Computed values

compound	space group	case	method	mean atomic volume [A^3/atom]	lab value
vanadium	No. 223	-	HISS	13.1	V (Im-3m): volume = 13.86 Å³/atom (diffraction)
CaCuV2O7	No. 13	-	r2SCAN+U	13.8	volume = 13.67 Å³/atom (diffraction)
Ba2CaCuGa2F14	No. 15	-	r2SCAN meta-GGA	13.4	-
PTO	No. 38	-	DFT (PBEsol)	12.3	PbTiO3 (P4mm): volume = 12.63 Å³/atom (diffraction)
YSc5S6	No. 12	-	r2SCAN meta-GGA	18.3	-
vacancy-ordered double perovskite cesium titanium(IV) bromide	-	-	HSE06 hybrid DFT	36.6	-
Ti4CdC2P	P-6m2	-	HSE06 hybrid DFT	13.6	-
Sc4PBr6	No. 55	-	r2SCAN+rVV10	27.6	-
cesium thallium trichloride	No. 221	-	MACE-MPA-0 (machine-learned potential)	35.2	-
MgZn2S2Se	No. 119	-	PBE0	21.8	-
HfSnS4	No. 12	+1.5% (100) biaxial strain	HSE06+D3	23.8	-
Sr2Ru2O7	No. 227	-	r2SCAN meta-GGA	12.9	-